First-principles data

ZnO(112̄0) (P6₃mc)/Cu₃TaS₄(100) (P4̄3m) heterostructure by r2SCAN+rVV10 with HSE06 band edges → valence band offset ΔEv (positive if lower in Cu₃TaS₄) -0.46 eV, conduction band offset ΔEc (positive if lower in Cu₃TaS₄) -0.79 eV
Ag2CdSnSeS3 (space group Cm), holes by r2SCAN+SOC (remark: The undoped crystal's own electrons and holes change the coefficient by 10 μV/K or more up to 10¹⁸ per cm³ at 600 K and up to 10¹⁹ at 900 K, and the second set's often at heavier doping and lower temperature too. Those values, of which some even have their sign reversed, hang on the gap, and on giving electrons and holes the same relaxation time. r2SCAN usually makes a gap too narrow. HSE06 gives these bands a gap of 1.14 eV) → Seebeck coefficient at 300 K and a carrier concentration of 1e+18 cm⁻³ 522 μV K⁻¹, Seebeck coefficient at 300 K and a carrier concentration of 1e+19 cm⁻³ 328 μV K⁻¹, Seebeck coefficient at 300 K and a carrier concentration of 1e+20 cm⁻³ 166 μV K⁻¹, Seebeck coefficient at 300 K and a carrier concentration of 1e+21 cm⁻³ 81 μV K⁻¹
Ni₂Pt (space group Cmcm, no. 63) by DFT-r2SCAN → E_form 0.0 eV atom⁻¹
Sc₅Si₃ (space group P6₃/mcm, no. 193) by revPBE+D3 → E_form -0.9 eV atom⁻¹ [measured: formation enthalpy -719.1 kJ/mol, or -0.9316 eV/atom (solute-solvent drop calorimetry at 1473 K)]
LuOF (space group R3̄m, no. 166) by HSE06+BSE (remark: doubtful) → EB of the lowest-lying direct exciton 0.952 eV, refractive index at λ = 589 nm from the Bethe–Salpeter equation 1.895
Sc₂CrGe₂ (space group P4/mbm, no. 127), no spin by DFT-r2SCAN → shear modulus 51.3 GPa, Young's modulus (Y) 134 GPa
YTa₂Ru₃ (space group P4/mmm, no. 123) by DFT-r2SCAN → ħω_p 2.64 eV, rms Fermi velocity ⟨v_F²⟩^(1/2) 3.96 ×10⁵ m/s, ρ·λ 33.7 ×10⁻¹⁶ Ω m², lowest plasma frequency ωp 1.46 eV, highest plasma frequency ωp in any direction 3.06 eV, resistivity × MFP along the best axis 24.9 ×10⁻¹⁶ Ω m²
Rb₃Li₂UCl₉ (space group P3̄m1, no. 164) by r2SCAN+U shifted to the HSE06 gap → photon energy at which the direct absorption coefficient reaches 1 μm⁻¹ 4.47 eV, theoretical offset of the absorption onset above the band gap 1.27 eV, photon energy at which the direct absorption coefficient reaches 10 μm⁻¹ 5.62 eV, direct-transition absorption coefficient α(589 nm) 0.00 per μm, theoretical maximum power conversion efficiency of a 0.5 μm thick solar cell from direct absorption 0.3 %
K₇CaY₂B₁₅O₃₀ (space group R32, no. 155) by DFT-r2SCAN → Vzz at the Ca nucleus -3.81 ×10²¹ V/m², asymmetry parameter of the electric field gradient at Ca 0.00, unsigned quadrupole coupling constant (QCC) of Ca 3.75 MHz, highest NQR transition frequency for Ca 0.804 MHz, Vzz at the Y nucleus -3.06 ×10²¹ V/m², asymmetry parameter of the electric field gradient at Y 0.00
Mg₃Ta₂O₈(001) slab (space group C2/c, no. 15), top layer a half layer of Mg, then 2 O, from the bulk band edges by DFT-HSE06 → valence band maximum below the vacuum level 8.4 eV
SbAs₂P (space group R3m, no. 160) by DFT-HSE06 → theoretical band-gap energy 0.0 eV
Sr₂MoO₄ (space group Immm, no. 71) by r2SCAN+U → elastic stiffness constant C11 333 GPa, elastic stiffness constant C12 55.9 GPa, elastic stiffness constant C13 79.5 GPa, elastic stiffness constant C22 260 GPa, elastic stiffness constant C23 86.2 GPa, elastic stiffness constant C33 244 GPa